Calculated properties

Task: estimate the r²SCAN+rVV10 result for PtS3Se3Zr2 in P3m1, No. 156 (remark: without LO-TO splitting).
Answer: highest-frequency Γ mode without LO–TO splitting 333 cm-1

In the lab, unstrained GeTe (R3m) shows a highest zone-centre phonon of 123 cm⁻¹ (Raman).
Q: What does HISS+SOC give for alpha-GeTe in R3m, No. 160 (+0.75% shear strain between [0001] and [1-100]) (remark: doubtful: the differences between the cells may be largely numerical noise or rounding; without LO-TO splitting)?
A: The highest-frequency Γ mode without LO–TO splitting is 173 cm-1.

When unstrained AlCuO2 (rhombohedral delafossite, R-3m) is measured, the highest zone-centre phonon is 767.2 cm⁻¹ (Raman spectroscopy).
Q: What does PBEsol give for 2H-AlCuO2 (-3.6% biaxial strain in the (11-20) plane, other dimensions held) (remark: without LO-TO splitting)?
A: The highest-frequency Γ mode without LO–TO splitting is 909 cm-1.

Task: estimate the PET-OMat-S (machine-learned potential) result for Na2RuClBr5 in I4mm (remark: without LO-TO splitting).
Answer: highest-frequency Γ mode without LO–TO splitting 316 cm-1